Simulation summary

Calculations on Y₂MnC₄ (space group P1̄, triclinic) with DFT-r2SCAN (remark: metallic, and in good metals electrons carry most of the heat) yield a K/μ of 2.01, a speed of longitudinal sound waves of 6.46 km s⁻¹, a transverse wave speed c$_T$ of 3.53 km s⁻¹, an average sound velocity of 3.94 km s⁻¹, a characteristic Debye temperature Θ of 495 K and a minimum lattice thermal conductivity κ$_{min}$ of 1.3 W m⁻¹ K⁻¹.
With DFT-r2SCAN, we obtain for olivine-type EuGeNaO$_4$ an E$_{hull}$ of 0.0 meV atom⁻¹, an atomization energy per atom of 5.05 eV per atom and a density ρ of 5.16 g/cm³.
With r2SCAN+D4, we obtain for Bi$_2$S$_3$Sb$_2$ (space group R$\bar{3}$m) an elongation ratio of the Wulff shape of 1, a flatness of the minimum-surface-energy crystal shape of 3.18, a largest {hkl} Wulff area fraction of 55 %, a Wulff-shape surface energy Σγ_hkl A$_{hkl}$/ΣA_hkl of 0.30 J m-2, an energy of formation of a 5 nm nanocrystal of -0.202 eV per atom and a sphericity of the Wulff shape of 0.73.
With r2SCAN+rVV10 with HSE06 band edges, we obtain for MnO$_2$(100) [P4$_2$/mnm] covered by V$_2$AlC(10$\bar{1}$0) [P6$_3$/mmc] (remark: this method failed a lab check: a barrier's change between two metals on one substrate) a Φ$_{Bn}$ of 0.209 eV and a Φ$_{Bp}$ of 1.57 eV.
With DFT-r2SCAN, we obtain for the 57Fe Mössbauer spectrum of Fe6Rh3N (space group R-3m) an average Mössbauer isomer shift with respect to α-iron of 0.20 mm/s.
With DFT-r2SCAN, we obtain for CaCuLaZn (space group F$\bar{4}$3m) a shear elastic modulus of 24.7 GPa, an E of 63.3 GPa, a Poisson coefficient of 0.28, a density ρ of 5.28 g/cm³, a B of 48.1 GPa and a universal anisotropic index of 0.03.
Calculations on BiNb$_6$Sn (space group Pm$\bar{3}$) with DFT-r2SCAN yield a shear elastic modulus of 53.1 GPa, an E of 144 GPa, a Poisson coefficient of 0.36, a density ρ of 9.70 g/cm³, a B of 169 GPa and a universal anisotropic index of 0.39.
With vdW-DF, we obtain for NaTlCdTe2 (space group C2/m) a calculated widest band gap in the vicinity of the Fermi level of 1.145 eV and a calculated ε(lowest unoccupied) − ε(highest occupied) of 1.145 eV.
Calculations on C$_{16}$H$_{18}$O$_3$ (space group P2$_1$) with r2SCAN+rVV10 shifted to the HSE06 gap yield a 589 nm refractive index along an indicatrix axis inclined at 37° to a of 1.74, a refractive index n$_b$ at 589 nm of 1.76 and a refractive index (589 nm, 52° from c) of 2.19.
Calculations on Ni$_3$O$_6$Te (space group R3) with r2SCAN+U yield an effective mass of electrons of 0.40 m_e.
With r2SCAN+U, we obtain for O$_8$VW$_2$Y (space group P2/c) an E$_{hull}$ of 64 meV atom⁻¹ and a density ρ of 7.40 g/cm³.
Calculations on Fe$_2$NiO$_{24}$P$_6$V$_3$ (space group P1) with r2SCAN+U yield a C44 of 56.1 GPa, a C55 of 49.0 GPa, a C66 of 52.7 GPa, a C14 of 9.9 GPa, a C15 of 2.3 GPa and a C16 of 2.3 GPa.
Calculations on Ru$_3$SiV$_2$ (space group Cmmm) with DFT-r2SCAN yield a shear elastic modulus of 126 GPa and an E of 326 GPa.
Calculations on a Sb atom occupying a Sn lattice site in CdCs$_2$Se$_8$Sn$_3$ (space group P2$_1$2$_1$2$_1$) (4a position (0.23, 0.43, 0.98), optimal growth conditions for forming this defect) with r2SCAN+rVV10 with HSE06 band edges yield an E$_{form}$ at the VBM (q = +1) of -0.47 eV.
With DFT-r2SCAN, we obtain for Ca$_7$N$_6$Rh (space group Ibam) a C11 of 188 GPa, a C12 of 51.8 GPa, a C13 of 44.7 GPa, a C22 of 197 GPa, a C23 of 51.4 GPa and a C33 of 134 GPa.
With r2SCAN+rVV10, we obtain for RaGdCuSe₃ (space group Cmcm, orthorhombic) an electric field gradient V$_{zz}$ at Cu of -1.06 ×10²¹ V/m², an asymmetry parameter of the electric field gradient at Cu of 0.31, a magnitude of e²qQ/h at the Cu site of 5.66 MHz and a highest Cu NQR frequency of 2.88 MHz.
With DFT-PBEsol, we obtain for Cu2HgSnTe4 (space group I-42m) a lowest zone-center optical phonon frequency (negative if imaginary) of 36.15 1/cm, a lattice thermal conductivity in the c direction at 300 K of 2.542 W m⁻¹ K⁻¹ and a κ$_l$,avg (300 K, no isotope scattering) of 3.018 W m⁻¹ K⁻¹. In the lab, it shows a thermal conductivity of 1.1 W/(m K) (295 K, less the electrons' part, lattice part).
Calculations on AlGdPt (space group Pnma) with DFT-r2SCAN yield a C44 of 65.1 GPa, a C55 of 24.3 GPa and a C66 of 35.7 GPa.
With r2SCAN shifted to the HSE06 gap, we obtain for RbTlO2 (space group R-3m) a long-wavelength index of refraction of 2.13, an ε$_{inf}$ of 4.54, a real part of the complex refractive index at 589 nm of 2.27, a Δn (long-wavelength limit) of 0.134, a birefringence Δn at 589 nm of 0.147 and a photon energy at which the direct absorption coefficient reaches 1 μm⁻¹ of 2.57 eV.
With G0W0+BSE, we obtain for Cd$_2$Cl$_6$Mg (space group C2/m) (in the MgZn$_2$Cl$_6$ lattice) a ground-state direct-exciton binding energy of 0.663 eV and a refractive index at 589 nm including excitonic effects of 1.960.
Calculations on Ag$_2$CaSe$_4$Sn (space group Imma) with DFT-r2SCAN yield a ΔH$_f$ of -0.71 eV per atom.
With DFT-r2SCAN, we obtain for AcH$_6$NaRu (space group P3m1) a volume per atom of 11.2 Å³ per atom.
With r2SCAN+SOC, we obtain for a PSr$_2$(10$\bar{1}$1) slab (space group R$\bar{3}$m) (11.2 Å slab) a workfunction of 2.24 eV.
With DFT-HSE06, we obtain for CdLa$_2$Y (space group P4/mmm) a calculated band gap of 0.00 eV.